Computed values

## LiCu2O2 (space group C2/m)
DFT (r2SCAN) results
maximum atomic magnetic moment μ_max: 0.61 Bohr magnetons
μ0M: 0.00 T
E(lowest non-FM order) − E(FM): -13 meV per magnetic atom
lab value: LiCu2O2 (orthorhombic, Pnma): ordered moment = 0.85 μB (for Cu, NMR and neutron diffraction)

## Co2F3O (space group P-3m1, No. 164)
r²SCAN+rVV10 results
maximum atomic magnetic moment μ_max: 2.64 Bohr magnetons
μ0M: 0.00 T